{"formula": "Mn2GaO4", "sg": "P4_122", "xc": "r2SCAN+U", "calculated lowest direct bandgap [eV]": 1.46}
{"formula": "Sr2CaMoO6", "sg": "Pmmn", "expt.": "Sr2CaMoO6 (P21/c): band gap = 2.7 eV (powder, diffuse reflectance)", "xc": "GW (G₀W₀@r2SCAN)", "calculated lowest direct bandgap [eV]": 4.06, "renormalisation factor Z at the valence-band maximum": 0.74, "CBM quasiparticle weight Z": 0.78, "calculated band gap with SOC [eV]": 3.95, "calculated SOC-corrected minimum direct gap [eV]": 4.06}
{"formula": "Ba2SrSc2O6", "sg": "I4/mmm", "xc": "hybrid DFT (HSE06)", "calculated lowest direct bandgap [eV]": 4.03, "calculated band gap with SOC [eV]": 4.03}
{"formula": "NaLi2YP2", "sg": "P-3m1", "xc": "r2SCAN+rVV10", "calculated lowest direct bandgap [eV]": 1.72}
{"formula": "KBeP3O9", "sg": "P2_12_12_1", "xc": "hybrid DFT (HSE06)", "calculated lowest direct bandgap [eV]": 7.58, "calculated band gap with SOC [eV]": 7.58}
{"formula": "TlTaTeO6", "sg": "P312", "xc": "DFT (r2SCAN)", "calculated lowest direct bandgap [eV]": 1.73, "calculated band gap with SOC [eV]": 1.73}
{"formula": "Sr6YSc(BO3)6", "sg": "R-3", "xc": "GW (G₀W₀@r2SCAN)", "calculated lowest direct bandgap [eV]": 8.10, "renormalisation factor Z at the valence-band maximum": 0.79, "CBM quasiparticle weight Z": 0.81, "calculated band gap with SOC [eV]": 8.05, "calculated SOC-corrected minimum direct gap [eV]": 8.10}
{"formula": "Hf3SnO8", "sg": "P2", "xc": "DFT (r2SCAN)", "calculated lowest direct bandgap [eV]": 4.53, "calculated band gap with SOC [eV]": 4.41}
{"formula": "C16H12N2OS", "sg": "P-1", "xc": "hybrid DFT (HSE06)", "calculated lowest direct bandgap [eV]": 3.64, "calculated band gap with SOC [eV]": 3.61}
{"formula": "Eu2MnSi2O7", "sg": "P-421m", "xc": "hybrid DFT (HSE06)", "calculated lowest direct bandgap [eV]": 2.14}
{"formula": "TlHoS2", "sg": "R-3m", "xc": "hybrid DFT (HSE06)", "remark": "4f levels left out", "calculated lowest direct bandgap [eV]": 3.23, "calculated band gap with SOC [eV]": 1.86, "calculated SOC-corrected minimum direct gap [eV]": 3.15}
{"formula": "europium(II) borohydride", "sg": "Fdd2", "xc": "hybrid DFT (HSE06)", "calculated lowest direct bandgap [eV]": 2.92}